First-principles data

Within PBEsol, Ir3Co4 (R3m) ([1-100] axis strained uniaxially by -2%) is found to have a density of electronic states g(E) within roughly 0.2 eV on either side of the Fermi level of 1.178 states/eV per atom, a spin polarization near the Fermi level of -26.90 %, a maximum site-projected spin moment of 1.761 μB, an elastic strain energy of 7.757 meV per atom and a σ (uniaxial, tension positive) of -10.12 GPa.
Within OFR2, Mo2Cr3Fe (R-3m) (+1.5% uniaxial strain along [11-20]) is found to have a density of electronic states g(E) within roughly 0.2 eV on either side of the Fermi level of 1.437 states/eV per atom, an elastic strain energy of 2.345 meV per atom and a σ (uniaxial, tension positive) of 3.905 GPa.
Within HISS, UV2 (Fd-3m) is found to have a density of electronic states g(E) within roughly 0.2 eV on either side of the Fermi level of 1.201 states/eV per atom.
NbTa2C2 (R-3m) was studied in HSE06, where its density of electronic states g(E) within roughly 0.2 eV on either side of the Fermi level equals 0.237 states/eV per atom.
W2TiSe4Te2 (P3m1) was studied in r2SCAN+rVV10, where its density of electronic states g(E) within roughly 0.2 eV on either side of the Fermi level equals 0.299 states/eV per atom.
Within optB86b-vdW, Rh7Al (Fm-3m) is found to have a density of electronic states g(E) within roughly 0.2 eV on either side of the Fermi level of 0.996 states/eV per atom, an arithmetic mean of the Voigt and Reuss shear moduli of 143.8 GPa, a Hill Young's modulus E_H of 364.0 GPa, an elastic stiffness coefficient c11 of 390.1 GPa, an elastic stiffness coefficient c12 of 193.3 GPa and an elastic stiffness coefficient c44 of 185.4 GPa.
InAs (indium(III) arsenide) (P-6m2) was studied in PBEsol, where its density of electronic states g(E) within roughly 0.2 eV on either side of the Fermi level equals 0.527 states/eV per atom.
ZrRuRhGa (F-43m) (applied [110]–[001] shear of +3.38%) was studied in HSE06, where its density of electronic states g(E) within roughly 0.2 eV on either side of the Fermi level equals 0.038 states/eV per atom, its elastic strain energy equals 6.315 meV per atom and its shear stress σ_s equals 3.909 GPa.
Within r2SCAN, the Ta3Au2 (001) surface (I4/mmm) (d_slab = 15.2 Å) is found to have a density of electronic states g(E) within roughly 0.2 eV on either side of the Fermi level of 0.724 states/eV per atom.
Within AM05, Fe3Si (Fm-3m) is found to have a density of electronic states g(E) within roughly 0.2 eV on either side of the Fermi level of 0.867 states/eV per atom, an avg. Fermi velocity v_F of 2.266 10⁵ m/s, a spin polarization near the Fermi level of 2.81 % and a maximum site-projected spin moment of 2.460 μB. Measurements on it find an ordered moment of 1.35 μB (DO3 ordered, for Fe, polarized neutron diffraction).
Within PBEsol, TaAu (Cmme) is found to have a density of electronic states g(E) within roughly 0.2 eV on either side of the Fermi level of 0.710 states/eV per atom and an avg. Fermi velocity v_F of 4.784 10⁵ m/s.
Within HSE06, Y3Zn2Ga (P-3m1) (biaxial ε_∥ = +2.4%, (0001) plane) is found to have a density of electronic states g(E) within roughly 0.2 eV on either side of the Fermi level of 0.618 states/eV per atom, an elastic strain energy of 12.56 meV per atom and an average in-plane stress (σ_xx + σ_yy)/2 (tensile > 0) of 3.377 GPa.